First-principles data

| crystal | symmetry | case | method | result | measured |
|---|---|---|---|---|---|
| Bi₂I₄O₁₃ | P2₁2₁2₁, no. 19 | - | AM05 | unit cell dimension a 5.798 Å; unit-cell parameter b 12.341 Å; lattice parameter c 16.983 Å | a = 5.683, b = 12.394, c = 16.849 Å (163 K, diffraction, on the paper's own axes) |
| Nb₅WCo₄ | P4/mmm, no. 123 | +0.75% [001] uniaxial strain | r2SCAN | unit cell dimension a 3.195 Å; lattice parameter c 14.36 Å; density 10.02 g cm⁻³; nearest-neighbor distance averaged over all atoms 2.663 Å; smallest first-neighbour distance of tungsten 2.758 Å; maximum distance from W to its first-shell neighbors 3.195 Å | - |
| Re3ZrS4Te4 | R3m | - | r2SCAN | unit cell dimension a 7.043 Å; lattice parameter c 19.60 Å; density 7.624 g cm⁻³; nearest-neighbor distance averaged over all atoms 2.504 Å | - |
| PrPt | Pnma, no. 62 | - | rVV10 | unit cell dimension a 7.479 Å; unit-cell parameter b 4.685 Å; lattice parameter c 5.832 Å | - |